Computed values

CuSrSb (P6$_{3}$/mmc, no. 194), compare: mixture / DFT (PBEsol) / volume in PBEsol: 25.17 Å³ per atom / formation energy in PBEsol: -0.709 eV per atom
Al$_{3}$Sc$_{3}$Fe$_{2}$O$_{12}$ (Ia$\bar{3}$d, no. 230), compare: mixture / DFT (PBEsol) / volume in PBEsol: 10.31 Å³ per atom / formation energy in PBEsol: -2.727 eV per atom / largest moment on an atom in PBEsol: 3.78 μB
CaAl2O4 (P21/m), compare: mixture / DFT (PBEsol) / volume in PBEsol: 10.32 Å³ per atom / formation energy in PBEsol: -3.123 eV per atom [lab value: CaAl2O4 (P21/c): volume = 12.73 Å³/atom (diffraction), formation enthalpy = -2326.3 kJ/mol, or -3.4444 eV/atom (298.15 K)]
Bi$_{2}$Pd (I4/mmm, no. 139), compare: structure / DFT (PBEsol) / volume in PBEsol: 24.10 Å³ per atom / formation energy in PBEsol: -0.237 eV per atom [lab value: volume = 24.46 Å³/atom (diffraction)]
hexagonal cesium nickel fluoride, compare: structure / DFT (PBEsol) / volume in PBEsol: 17.18 Å³ per atom / formation energy in PBEsol: -2.140 eV per atom / largest moment on an atom in PBEsol: 1.61 μB [lab value: volume = 17.60 Å³/atom (diffraction)]
Sn$_{5}$Li$_{2}$ (P4/mbm, no. 127), compare: mixture / DFT (PBEsol) / volume in PBEsol: 22.96 Å³ per atom / formation energy in PBEsol: -0.222 eV per atom [lab value: volume = 23.56 Å³/atom (diffraction)]
CaMg2Bi2 (P63/mmc), compare: structure / DFT (PBEsol) / volume in PBEsol: 30.16 Å³ per atom / formation energy in PBEsol: -0.526 eV per atom [lab value: CaMg2Bi2 (P-3m1): volume = 29.57 Å³/atom (173 K, diffraction)]
δ-tantalum nitride, compare: structure / DFT (PBEsol) / volume in PBEsol: 10.47 Å³ per atom / formation energy in PBEsol: -1.044 eV per atom [lab value: TaN (P6/mmm): volume = 11.28 Å³/atom (diffraction); TaN (phase not stated): formation enthalpy = -58.2 kcal/mol (298 K)]
Fe$_{2}$B$_{3}$ (P6$_{3}$/mmc, no. 194), compare: mixture / DFT (PBEsol) / volume in PBEsol: 7.66 Å³ per atom / formation energy in PBEsol: -0.310 eV per atom
KBaNbO4 (C2/m), compare: mixture / DFT (PBEsol) / volume in PBEsol: 18.13 Å³ per atom / formation energy in PBEsol: -2.678 eV per atom
K3NaB3N3 (P3), compare: mixture / DFT (PBEsol) / volume in PBEsol: 30.87 Å³ per atom / formation energy in PBEsol: -0.756 eV per atom
Cs3Zr2Cl9 (R-3c), compare: mixture / DFT (PBEsol) / volume in PBEsol: 29.93 Å³ per atom / formation energy in PBEsol: -1.998 eV per atom